crystal & space group & system & experimental value & functional & remark & result \\
\hline
monoclinic HfO2 & P21/c & - & volume = 11.53 Å³/atom (diffraction) & r²SCAN, at 300 K with vibrations & - & vibrationally corrected r²SCAN volume at room temperature 11.64 A^3/atom \\
RuCoSi & Pnma & - & - & DFT (r2SCAN) & - & average volume of cobalt atoms by Bader partitioning 10.6 Å3; average volume of ruthenium atoms by Bader partitioning 15.6 Å3; average volume of silicon atoms by Bader partitioning 9.8 Å3 \\
MgAg2GeS4 & Pmn21 & - & - & DFT (r2SCAN) & - & average volume of silver atoms by Bader partitioning 22.2 Å3; average volume of magnesium atoms by Bader partitioning 6.5 Å3; average volume of germanium atoms by Bader partitioning 13.0 Å3; average volume of sulfur atoms by Bader partitioning 28.7 Å3 \\
AlCoNi2 & I4/mmm & - & - & DFT (r2SCAN) & - & Ni atomic magnetic moment μ(Ni) 0.37 μB; Co atomic magnetic moment μ(Co) 1.65 μB; Al atomic magnetic moment μ(Al) -0.06 μB \\
Be2Na4K2O5 & P42/mnm & Li_Be & - & r²SCAN with HSE06 band edges & further charges may be stable & E(0/-1) - E_VBM 1.83 eV; E_CBM - E(0/-1) 2.31 eV \\
InF2 & C2/c & - & - & r²SCAN + SOC & - & VB spin splitting 0.00 meV; VB spin-splitting coefficient α 0.00 eV Å; spin-splitting energy ΔE (CB) 0.00 meV; linear spin-splitting coefficient of the conduction band 0.00 eV Å \\
CrIr3 & Pm-3m & - & - & DFT (r2SCAN) & - & absolute Raman scattering efficiency of the strongest line 0 ×10⁻⁹ per cm per sr; Raman efficiency (total) 0 ×10⁻⁹ per cm per sr \\
Nb0.143Pt0.857Se2 & P-3m1 & randomly mixed alloy & - & r²SCAN+rVV10 & - & enthalpy of mixing 32.7 meV/atom; regular-solution coefficient of the mixing energy 0.800 eV per shared site; density 8.54 g/cc; relative volume deviation from Vegard's law 2.8 % \\
amorphous Zr–Al–O (18.2 at.% Zr, 18.2 at.% Al and 63.6 at.% O) & - & S_O, mean over sites & - & hybrid DFT (HSE06) & this method missed its lab check; a learned potential made the glass; only 3 of 6 sites gave a value & vertical charge transition level above the VBM, charge +2 to +1 4.77 eV; vertical trap depth below the conduction band edge for q = +2 → +1 0.58 eV \\
Li2CePuF8 & I-4 & - & - & r²SCAN+U & - & energy above the convex hull 40 meV/atom; density 5.72 g/cc \\
Ti2IrPdAl2 & P-6m2 & - & - & DFT (r2SCAN) & - & volume-specific absorption cross-section σ_abs/V of a small sphere in H₂O (400–700 nm) 16 μm²/μm³; volume-specific absorption cross-section σ_abs/V of a small sphere in H₂O (700–1350 nm) 5.0 μm²/μm³ \\
ZnSr3O4 & Amm2 & - & - & DFT (r2SCAN) & - & 50th-percentile optical transition energy 7.856 eV \\